Calculated properties

* strontium tungstate (SrWO4) (space group #141), temperature: 300: r2SCAN κL along c at 300 K (r2SCAN-BTE) 3.57 W/m·K; vs lab value: SrWO4 (I41/a): thermal conductivity = 2.948 W/(m K) (along c, 303.15 K, laser flash diffusivity with DSC specific heat)
* Mg2Sn5 (space group #127), (100) slab, 10.4 Å film: r2SCAN average nearest-neighbour interatomic distance 3.051 Å, slab thickness d between the centres of the outermost atoms 9.490 Å, shortest interatomic distance 3.005 Å
* BaZnAl (space group #63): optB86b-vdW sliding energy barrier 8.39 meV/Å², interlayer sliding barrier (at the harder gap if there are two) 8.39 meV/Å²
* molybdenum monoarsenide (MoAs) (space group #129): LDA wavenumber of the lowest-lying optical phonon at the Brillouin zone centre (negative if imaginary) 139.9 cm⁻¹
* PbFe2Cl6 (space group #162): PBEsol (remark: without LO-TO splitting) highest-frequency Γ mode without LO–TO splitting 263 cm⁻¹
* ZrS2 (space group P-3m1): G0W0 with spin-orbit coupling calculated E_gap 1.8 eV; vs lab value: band gap = 1.68 eV (n-type)
* silver niobate/yttrium indium oxide heterostructure on a (001) YInO3 substrate: a dielectric-dependent hybrid + SOC (remark: this method failed a lab check: barrier for electrons) conduction-band offset (YInO3 minus AgNbO3) 1.882 eV
* perovskite-type PrRh3B: r2SCAN real part of the dielectric function at 633 nm 12, imaginary part of the relative permittivity at 633 nm 27
* ZnMnP2O7 (space group P21/c): r²SCAN+U shifted to the HSE06 gap zero-frequency electronic refractive index 1.68, high-frequency dielectric constant 2.83, index of refraction at 589 nm 1.70, long-wavelength Δn 0.033, optical birefringence at 589 nm 0.035, Abbe number Vd 69
* Mg3MoO6 (space group #12): HSE06 ΔEf -2.4 eV per atom
* InSb2Se3 (space group #164), Mössbauer hyperfine parameters of 121Sb: r²SCAN+rVV10 average isomer shift relative to InSb -4.90 mm/s
* CrCoAlB2 (space group Amm2): r2SCAN max. atomic-sphere spin moment ms 0.89 μ_B
* Ba5Fe4S11 (space group Pmn21): HSE06 calculated smallest direct gap 2.05 eV
* Li2SrZrO4 (space group #121): r2SCAN E_above_hull 76 meV per atom, energy of cohesion 5.66 eV per atom, ρ 4.20 g/cc
* Y4BiSb2Se (space group P2/m): r²SCAN+rVV10 Vzz(Bi) 4.09 ×10²¹ V/m², EFG asymmetry (Bi) 0.30, magnitude of the Bi quadrupole coupling constant 41.7 MHz, highest pure quadrupole resonance frequency of bismuth 6.91 MHz, Vzz(Se) 2.03 ×10²¹ V/m², EFG asymmetry (Se) 0.40
* Li7H5O (space group Cmcm): r2SCAN hole eff. mass (a direction) 0.61 m_e
* Mg2CdO3 (space group #164), interstitial magnesium, in the growth that favours it most: r²SCAN with HSE06 band edges (remark: further charges may be stable) formation energy with the Fermi level at midgap 5.07 eV
* Hf4GaP (space group #124): r2SCAN color coordinate L* 76, redness (a*) 1, b* value 2, chroma C* 2
* Mn9CoGe4 (space group I222), (110) surface: r2SCAN surface energy γ 1.3 J/m²
* Li3V4O12 (space group #2): r²SCAN+rVV10 ΔEf -2.4 eV per atom
* CaZr2Zn3 (space group #123): r2SCAN ε2 at 3 eV excluding the intraband (Drude) term 12, ε2 at 5 eV excluding the intraband (Drude) term 6.1
* SnSi6C (space group #156): r2SCAN wavenumber of the lowest-lying optical phonon at the Brillouin zone centre (negative if imaginary) 54.10 cm⁻¹
* CoC4N2H4Br2 (space group #65): rVV10 ρ 3.154 g/cc, average nearest-neighbour interatomic distance 1.423 Å, a-axis length 6.719 Å, b 12.40 Å, c lattice constant 3.777 Å, ⟨dNN⟩ (Br site, 2-fold coordination) 2.592 Å
* Y(SeO4)F (space group #12): r2SCAN ε(0) 8
* LiNbO3-type magnesium metatitanate (space group #161), +2% biaxial strain in the (10-10) plane: r2SCAN strain energy per atom 7.724 meV per atom, ⟨σ∥⟩ (tension positive) 5.876 GPa
* Mn4InGaC2 (space group P-6m2): r2SCAN R(450 nm) 47 %, R(550 nm) 55 %, R(633 nm) 54 %, R(650 nm) 54 %
* Zn2Te3O8 (space group #15), tellurium antisite on the zinc site, in the growth that favours it most: r²SCAN with HSE06 band edges (remark: further charges may be stable) energy of formation for net charge +2 with the electron chemical potential at the VBM -3.06 eV, energy of formation for net charge +1 with the electron chemical potential at the VBM 0.32 eV, energy of formation for net charge 0 with the electron chemical potential at the VBM 2.03 eV, energy of formation for net charge -1 with the electron chemical potential at the VBM 5.04 eV, energy of formation for net charge -2 with the electron chemical potential at the VBM 7.73 eV
* MgMnCo2C (space group P4/mmm): r2SCAN color coordinate L* 74, redness (a*) 1, b* value 4, chroma C* 4
* NbZnGaAl (space group I-4m2): r2SCAN Ga 4p electron count per atom (filled states) 2.2, occupied Ga 4p band center relative to the Fermi level -3.47 eV, Al 3p electron count per atom (filled states) 2.5, occupied Al 3p band center relative to the Fermi level -3.14 eV
* LaZrSb (space group #139): r²SCAN+rVV10 average Bader volume of La 26.8 Å³, average Bader volume of Zr 21.0 Å³, average Bader volume of Sb 36.0 Å³
* ordered AlSb0.5P0.5 (space group #115): r²SCAN + SOC (remark: The undoped crystal's own electrons and holes change the coefficient by 10 μV/K or more up to 10¹⁸ per cm³ at 900 K, and the second set's often at heavier doping and lower temperature too. Those values hang on the gap, and on giving electrons and holes the same relaxation time. r2SCAN usually makes a gap too narrow. HSE06 gives these bands a gap of 1.05 eV) intrinsic S at 600 K -145 uV/K, intrinsic S at 900 K -93 uV/K
* La2Rh2Zn15 (space group #166): r2SCAN ε2 at 0.5 eV excluding the intraband (Drude) term 116, ε2 at 0.75 eV excluding the intraband (Drude) term 90, ε2 at 1 eV excluding the intraband (Drude) term 55, ε2 at 1.25 eV excluding the intraband (Drude) term 36, ε2 at 1.5 eV excluding the intraband (Drude) term 27, ε2 at 2 eV excluding the intraband (Drude) term 18